Computed values

[r²SCAN] PdB (P-1): magnetization M = 0.00 μ_B/atom
[r2SCAN+rVV10] CrV3Se8 (R-3m): magnitude of the V quadrupole coupling constant = 4.73 MHz, highest NQR transition frequency for V = 0.959 MHz
[SevenNet-0 (machine-learned potential)] Pd5Ag2Te (I4mm): lowest Γ-point phonon frequency excluding acoustic modes (imaginary reported as negative) = 23.16 cm^-1
[r²SCAN] Ca3GaAs3 (Pnma): bulk elastic modulus = 50 GPa
[r²SCAN] Ba4Ta2O9 (P6_3/m): atomic volume = 17.7 A^3/atom; vs lab value: volume 17.83 Å³/atom (diffraction)
[r2SCAN+rVV10] elemental antimony (Cmce): single-crystal elastic constant C44 = 4.4 GPa, single-crystal elastic constant C55 = 38.7 GPa, single-crystal elastic constant C66 = 10.0 GPa
[r2SCAN+U] Tl2GaCrF6 (Pmmn): magnetization M = 0.30 μ_B/atom
[r2SCAN+U] NiP3O9 (P-1): energy above hull (E_hull) = 99 meV/atom, density = 3.09 g cm⁻³